DFT results

Compound  Symmetry  Case  experimental value  Functional  Remark  Result
YPS  Pnma  Br on S's site, site 4c at 0.49 0.25 0.69, in the growth that favours it most  -  r2SCAN with HSE06 band edges  -  formation energy in the +1 charge state with the Fermi level at the valence band maximum -0.30 eV; formation energy in the 0 charge state with the Fermi level at the valence band maximum 0.59 eV
Ga2O3  Ia-3  -  Ga2O3 (C2/m): volume 10.44 Å³/atom (273 K, diffraction)  SevenNet-l3i5 (machine-learned potential)  -  atomic volume 10.4 Å³ per atom
CaCu2Si  Cmcm  -  -  HSE06  -  calculated E_gap 0.00 eV
(1 1 0) chalcopyrite MgSnP2 surface  -  -  -  r2SCAN+rVV10  -  specific surface energy 0.91 J/m^2
PdCu3Zn4  I4/mmm  -  -  r²SCAN  -  Cu–Zn nearest-neighbor distance 2.53 Å; Pd–Zn nearest-neighbor distance 2.61 Å
Ti4Bi2P  I4/mcm  -  -  r²SCAN  -  modulus of rigidity (G) 53.8 GPa; Young's modulus E 135 GPa; Poisson coefficient 0.25; density ρ 7.98 g/cm3; B 90.0 GPa; universal anisotropy index A^U 0.04
Mn2FeGeN  P4/mmm  -  -  r²SCAN  -  Ge-site V_zz 4.10 ×10²¹ V/m²; asymmetry parameter η of the Ge EFG tensor 0.43; absolute value of eQV_zz/h at the germanium nucleus 19.4 MHz; highest zero-field quadrupole resonance frequency of the Ge nuclei 3.19 MHz; N-site V_zz -0.57 ×10²¹ V/m²; asymmetry parameter η of the N EFG tensor 0.52
Ni2W(CN)8  I4/mcm  neutral C vacancy defect, C-rich growth conditions  -  r²SCAN  -  ΔM_net 0.0 μB
Zr3SnO8  P1  -  -  evGW0 from r2SCAN  -  lowest direct quasiparticle bandgap at the evGW₀ level 5.74 eV
La3Mg2Pt3  P63/mcm  -  -  r²SCAN  -  Im ε_inter at ħω = 0.5 eV 67; Im ε_inter at ħω = 0.75 eV 61; Im ε_inter at ħω = 1 eV 52; Im ε_inter at ħω = 1.25 eV 28; Im ε_inter at ħω = 1.5 eV 20; Im ε_inter at ħω = 2 eV 12
diamond cubic Si  -  defect pair of Pt at a substitutional site and the Si self-interstitial  -  HSE06  Pt_Si–Si_i(0) has rearranged away from the named sites; shallow levels aren't counted  q_min (most negative stable charge) 0 e
Ti4NiAg  P4/mmm  +2% equibiaxial strain in (110)  -  r²SCAN  -  density of states N(E) averaged over approximately E_F ± 0.2 eV 0.704 states/eV per atom; energy difference ΔE with respect to the unstrained lattice 5.682 meV per atom; direction-averaged in-plane stress σ_ip (positive for tension) 2.892 GPa
MoO2  -  (111) film, thickness: approx. 8 Å  -  HSE06  -  net magnetic moment μ 0.67 μB per atom
Rb2PbZn2Se4  C2/m  -  -  r2SCAN+rVV10  -  valence-band separation E_v1 − E_v2 0.75 eV
LiErSn  P63mc  -  -  r²SCAN  -  erbium 5d occupation number per atom 2.0; occupied Er 5d band centre relative to E_F -1.92 eV; tin 5s occupation number per atom 1.4; occupied Sn 5s band centre relative to E_F -7.35 eV; tin 5p occupation number per atom 3.5; occupied Sn 5p band centre relative to E_F -1.90 eV
VF3  Pnma  -  -  GAM  -  density of states N(E) averaged over approximately E_F ± 0.4 eV 0.696 states/eV per atom; spin polarization ratio near the Fermi energy 100 %; maximum atom-resolved spin moment 1.949 μB
TaV3  Fm-3m  -  -  HSE06  -  wavenumber of the lowest-lying optical phonon at the Brillouin zone centre (negative if imaginary) 162.3 cm^-1
CdZn2TeSe2  Cc  -  -  r2SCAN+rVV10  -  atomic volume 26.1 Å³ per atom
Ba3SiO5  I4/mcm  -  -  r²SCAN  -  static relative permittivity 22.9
Cu2PdGeO5  P2/m  -  -  r²SCAN  -  ΔE_f -0.98 eV/atom
NbRuPt2  P4/mmm  99Ru Mössbauer spectrum  -  r²SCAN  -  isomer shift at Ru nuclei with respect to a metallic Ru absorber -0.27 mm/s; Mössbauer quadrupole coupling of ruthenium -0.19 mm/s; Ru-site V_zz -2.41 ×10²¹ V/m²; asymmetry parameter η of the Ru EFG tensor 0.00
CuGaCl4  P-42c  -  -  HSE06  -  calculated smallest direct band-gap energy E_g,dir 3.86 eV
Ta3Al2C  P4132  -  -  r²SCAN  -  phonon contribution to the Helmholtz free energy (T = 50 K) 51 meV per atom; phonon contribution to the Helmholtz free energy (T = 100 K) 49 meV per atom; phonon contribution to the Helmholtz free energy (T = 200 K) 36 meV per atom; phonon contribution to the Helmholtz free energy (T = 298 K) 14 meV per atom; phonon contribution to the Helmholtz free energy (T = 600 K) -91 meV per atom; phonon contribution to the Helmholtz free energy (T = 1000 K) -288 meV per atom
RaPb2P2  P-3m1  -  -  PET-MAD-S 1.6 (machine-learned potential)  -  wavenumber of the lowest-lying optical phonon at the Brillouin zone centre (negative if imaginary) 51.68 cm^-1